DFT results

1. Ruddlesden-Popper O₄Sr₂Ti (space group I4/mmm): DFT (PBEsol) volume 13.4 Å³ per atom [lab value: volume = 13.58 Å³/atom (diffraction)]
2. HfLi₂P₂ (space group P3̄m1): r2SCAN+rVV10 volume 16.6 Å³ per atom
3. fluorite-type LuH2 (space group Fm-3m): DFT (PBE) volume 10.5 Å³ per atom [lab value: volume = 10.62 Å³/atom (diffraction)]
4. HoIn (space group Pm3̄m): r2SCAN meta-GGA volume 25.8 Å³ per atom [lab value: volume = 26.88 Å³/atom (diffraction)]
5. purple plague (Al₂Au): PET-OMAD-S (machine-learned potential) volume 18.0 Å³ per atom [lab value: volume = 18.00 Å³/atom (diffraction)]
6. BiGaO₃ (space group R3c): HSE06 hybrid DFT volume 12.2 Å³ per atom
7. CaMgOs₂Si₂ (space group P4mm): r2SCAN meta-GGA volume 18.4 Å³ per atom
8. CdNaPb (space group Pnma): r2SCAN meta-GGA volume 27.7 Å³ per atom
9. CsBeAs (space group Imma): r2SCAN meta-GGA volume 30.0 Å³ per atom
10. BFeNiO₄ (space group Pnma): r2SCAN meta-GGA volume 8.9 Å³ per atom
11. Bi₂HgSe₄ (space group Cmc2₁): r2SCAN+rVV10 volume 28.5 Å³ per atom
12. B₃C₅Y₂ (space group Amm2): DFT (PBE) volume 10.1 Å³ per atom
13. YMnPO (space group R-3m): r2SCAN meta-GGA volume 16.6 Å³ per atom
14. MnPdRh (space group I4mm): r2SCAN meta-GGA volume 14.2 Å³ per atom
15. AlBN₂ (space group P3m1), -2.25% uniaxial strain parallel to [11̄00]: DFT (PBE) volume 8.2 Å³ per atom
16. T2-MgAl2C2 (space group P-3m1): PBE+D3 volume 11.3 Å³ per atom [lab value: volume = 11.49 Å³/atom (298 K, diffraction)]
17. F₆GeSn (space group R3̄): r2SCAN+rVV10 volume 13.9 Å³ per atom
18. LiPd2Cu (space group P4/mmm): r2SCAN meta-GGA volume 13.1 Å³ per atom
19. B₂F₄H₄Na₂ (space group C2): r2SCAN meta-GGA volume 10.4 Å³ per atom
20. Be₂SeTe (space group P4̄m2): DFT (PBEsol) volume 19.5 Å³ per atom
21. AlGaP₂ (space group P4̄m2): GFN1-xTB (tight binding) volume 21.9 Å³ per atom
22. Sr6Si2NH (space group R3): r2SCAN meta-GGA volume 30.9 Å³ per atom
23. Na2MgC2O6 (space group R-3): SevenNet-0 (machine-learned potential) volume 10.9 Å³ per atom [lab value: volume = 10.54 Å³/atom (diffraction)]
24. AlCuPt (space group P4/nmm): r2SCAN meta-GGA volume 13.9 Å³ per atom
25. FeRbSe₂ (space group P4₂/mmc): r2SCAN+rVV10 volume 26.7 Å³ per atom
26. MgSn (space group Fm-3m): r2SCAN meta-GGA volume 26.3 Å³ per atom
27. BeClF (space group Cmc2₁): r2SCANh volume 17.2 Å³ per atom
28. B2 AlCo (space group Pm3̄m), +1% uniaxial strain parallel to [001]: r2SCAN meta-GGA volume 11.3 Å³ per atom
29. hexagonal close-packed Y: AM05 volume 31.7 Å³ per atom [lab value: volume = 33.79 Å³/atom (diffraction)]
30. fcc Au: MS2 volume 16.9 Å³ per atom [lab value: volume = 16.96 Å³/atom (diffraction)]
31. Mg2In (space group I41/amd): r2SCAN meta-GGA volume 22.4 Å³ per atom
32. zinc-blende AgBr: GFN1-xTB (tight binding) volume 31.6 Å³ per atom [lab value: AgBr (Fm-3m): volume = 24.07 Å³/atom (diffraction)]